* Mg2ZrRh2 in Cmmm: r²SCAN unscreened Drude ħω_p 3.82 eV, smallest principal Drude plasma energy ħω_p 2.92 eV, energy of the lowest-lying plasmon 10.64 eV, plasmonic figure of merit −ε′/ε″ at 633 nm 0.31, solar-weighted absorptance of an optically thick sample 41 %, luminous transmittance T_lum for a 10 nm thin film 32 %
* Sr3Ga2S6 in I4/mmm: TM density of states N(E) averaged over approximately EF ± 0.4 eV 0.151 states/eV per atom
* La2MgBi5 in Cmmm: r2SCAN+rVV10 Fermi-level DOS including spin-orbit effects 0.58 per eV per atom
* Ag2SnCl4 in I41/amd: r2SCAN+rVV10 abs(CQ) for Cl 5.76 MHz, highest pure quadrupole resonance frequency of chlorine 3.28 MHz
* VMnF6 in R-3: r²SCAN (remark: not the ground state; doubtful: the run may have ended in a false, metastable or unconverged electronic or spin state) lowest optical-branch frequency at the BZ center (negative for an imaginary mode) -876.5 cm-1
* KTiON in I212121: G0W0@r2SCAN calculated lowest direct G₀W₀ quasiparticle gap including SOC 4.07 eV, calculated ΔEg (direct minus fundamental, SOC-corrected G0W0) 0.01 eV
* CuSn2 in Fm-3m: HISS (remark: doubtful) density of states N(E) averaged over approximately EF ± 0.2 eV 0.422 states/eV per atom, average vF 12.47 10⁵ m/s
* ordered In0.5Ga0.5S in R3m, ε_[0001] = -1%, uniaxial: r2SCAN+D3(BJ) unit-cell edge length a 3.723 angstrom, c-axis lattice parameter 47.34 angstrom, density ρ 4.360 g/cm^3, average nearest-neighbor distance ⟨dNN⟩ 2.428 angstrom, shortest Ga–neighbor distance in the first coordination shell 2.369 angstrom, distance from gallium to the furthest atom in its first coordination sphere 2.436 angstrom
* Hf2Pt2AlSb in I-42d: r²SCAN electron–LO-phonon coupling constant αe 0.307, polaronic binding energy of a conduction electron 7.4 meV, m*_pol (electron) 0.78 m_0, average ħω_LO 24 meV
* Hf4AuC2As in P-6m2: r²SCAN ρλ product along the least favorable axis 127 ×10⁻¹⁶ Ω m²
* InCrBr3 in P21/c: r2SCAN+U+rVV10 shear modulus of elasticity 10.2 GPa, elastic modulus 26.0 GPa, Poisson's ratio (μ) 0.28, density ρ 4.77 g/cm^3, bulk modulus of elasticity 19.1 GPa, elastic anisotropy index Aᵁ 0.87
* ScNbN2 in R-3m: r²SCAN heat of formation -1.74 eV/atom
* C15H19NO3 in P21: r2SCAN+rVV10 shifted to the HSE06 gap long-wavelength refractive index 1.67, electronic dielectric constant 2.80, refractive index at 589 nm 1.70, optical birefringence (λ → ∞) 0.115, optical anisotropy Δn (589 nm) 0.127, constringence 40
* Ga5P3Se2S in Pmm2: r²SCAN B/G 1.66, vl 5.03 km/s, sound velocity vT (shear mode) 2.91 km/s, mean sound speed 3.23 km/s, T_Debye 343 K, minimum lattice thermal conductivity 0.77 W/(m·K)
* SrTi2O5 in Cmcm, valence-band holes: HSE06 with spin–orbit coupling S (900 K, doping 1e+18 cm⁻³) 753 μV K⁻¹, S (900 K, doping 1e+19 cm⁻³) 555 μV K⁻¹, S (900 K, doping 1e+20 cm⁻³) 357 μV K⁻¹, S (900 K, doping 1e+21 cm⁻³) 170 μV K⁻¹
* CuIn2PuO8 in P-1: r2SCAN+U average volume per atom 12.7 Å³/atom
* YCoNi2Ga4 in R-3m: r²SCAN plasma frequency 3.52 eV, Fermi velocity vF (rms) 4.11 ×10⁵ m/s, ρλ 17.4 ×10⁻¹⁶ Ω m², smallest principal plasma frequency 2.25 eV, ħω_p (max) 4.01 eV, electrical resistivity times electron mean free path (ρ·λ) for transport along the best axis 13.9 ×10⁻¹⁶ Ω m²
* cubic NaWO3: GGA-PBEsol net spin moment 0.00 Bohr magnetons per atom
* C14H20N2O2S in P21: r2SCAN+rVV10 energy above the convex hull 162 meV per atom, atomisation energy per atom 4.61 eV/atom, density ρ 1.45 g/cm^3
* h-BN in P63/mmc, shear strain of +3% between the [0001] and [1-100] directions: HSE calculated lowest direct band-gap energy E_dir 5.918 eV; vs measured: BN (hexagonal (h-BN), P63/mmc): smallest direct gap = 6.45 eV (film, doped, 300 K, photocurrent excitation spectroscopy)
* RbSmSe2 in R-3m: r2SCAN+rVV10 and r2SCAN electron–LO-phonon coupling constant αe 2.04, polaronic binding energy of a conduction electron 49 meV, m*_pol (electron) 0.80 m_0, hole Fröhlich parameter αh 2.24, Eb (hole polaron) 54 meV, m_pol (holes) 1.0 m_0
* Ca4PdO6 in R-3c: r2SCAN+rVV10 heat of formation -2.60 eV/atom
* La4Au3Sb8 in P-4m2: r2SCAN+rVV10 L* (CIELAB colour) 76, CIELAB a* -3, CIELAB b* 0.00, CIE 1976 a,b chroma 3
* ZrTi2Ni4As4 in Pm: HSE06 with spin–orbit coupling intrinsic Seebeck coefficient along the direction of highest electrical conductivity at room temperature 20 μV K⁻¹, intrinsic Seebeck coefficient along the direction of highest electrical conductivity at 600 K 35 μV K⁻¹, intrinsic Seebeck coefficient along the direction of highest electrical conductivity at 900 K 46 μV K⁻¹, thermopower S at room temperature (undoped, direction of second-highest electrical conductivity) -20 μV K⁻¹, thermopower S at 600 K (undoped, direction of second-highest electrical conductivity) -35 μV K⁻¹, thermopower S at 900 K (undoped, direction of second-highest electrical conductivity) -47 μV K⁻¹
* SrLuCuSe3 in Cmcm: r²SCAN abs(CQ) for Lu 185 MHz, highest pure quadrupole resonance frequency of lutetium 38.3 MHz, main component Vzz of the EFG tensor at Cu 1.11 ×10²¹ V/m², η of the EFG at Cu 0.60, abs(CQ) for Cu 5.88 MHz, highest pure quadrupole resonance frequency of copper 3.11 MHz
* CaAuF6 in P-1: r²SCAN average volume per atom 14.1 Å³/atom
* LiPaSb2S6 in R3: r2SCAN+rVV10 average volume per atom 25.2 Å³/atom
* Ti3C2O in C2/m: MACE-MPA-0 (machine-learned potential) compression modulus 251 GPa
* CuSb(11-22) in P63/mmc: r²SCAN electron work function 4.56 eV
* alpha-quartz SiO2, Hf–Cu complex (Hf_Si–Cu_i): HSE (remark: shallow levels aren't counted) highest charge state in which the defect is stable 2 e
* NiCuAl in Cmcm: r²SCAN shear modulus of elasticity 64 GPa, elastic modulus 170 GPa
* Y2Ga6Al in P-3m1: r²SCAN occupation n_3p per Al atom 2.0, occupied Al 3p band centre relative to EF -4.33 eV